Bi2P4O13 (C2/c) was studied in r²SCAN (remark: without LO-TO splitting), where its highest zone-center phonon frequency equals 1262 cm-1. Within HSE, MgCd3S4 (P-43m) (-0.8% biaxial strain in the (001) plane) (remark: without LO-TO splitting) is found to have a highest zone-center phonon frequency of 332 cm-1. infinite-layer SrCuO2 (P4/mmm) was studied in PBEsol+U (remark: without LO-TO splitting), where its highest zone-center phonon frequency equals 515 cm-1. Measurements on SrCuO2 (Cmcm) find a highest zone-centre phonon of 580 cm⁻¹ (single crystal, polarized far-infrared reflectivity fit). hcp Ni (P63/mmc) (+1.5% shear strain between [1-100] and [11-20]) was studied in HSE12 (remark: without LO-TO splitting), where its highest zone-center phonon frequency equals 251 cm-1. Li4NI (P4/nmm) was studied in DFT-LDA (remark: without LO-TO splitting), where its highest zone-center phonon frequency equals 715 cm-1. Within PET-OMAD, harmonic, on a structure that the potential relaxed and DFT didn't, Ta4AlC3 MAX phase (remark: without LO-TO splitting) is found to have a highest zone-center phonon frequency of 717 cm-1. Measurements on it find a highest zone-centre phonon of 685 cm⁻¹ (α, highest Raman-active mode, E1g, Raman spectroscopy). Within DFT-LDA, ordered Zr0.25Ti0.75S2 (R-3m) (at 6 GPa) (remark: without LO-TO splitting) is found to have a highest zone-center phonon frequency of 403 cm-1. Within r²SCAN, K2MgH3F (Immm) (at 6 GPa) (remark: without LO-TO splitting) is found to have a highest zone-center phonon frequency of 1538 cm-1. Within GGA-PBEsol, Mn2FeNi (Pmm2) (at 4 GPa) (remark: without LO-TO splitting) is found to have a highest zone-center phonon frequency of 345 cm-1. HgCd2Te2Se (Cmc21) was studied in r2SCAN+rVV10 (remark: without LO-TO splitting), where its highest zone-center phonon frequency equals 185 cm-1. Within r²SCAN, PNSe (P32) (remark: without LO-TO splitting) is found to have a highest zone-center phonon frequency of 1184 cm-1. Within r²SCAN, Rh2CuTi3 (Cmmm) (remark: without LO-TO splitting) is found to have a highest zone-center phonon frequency of 265 cm-1.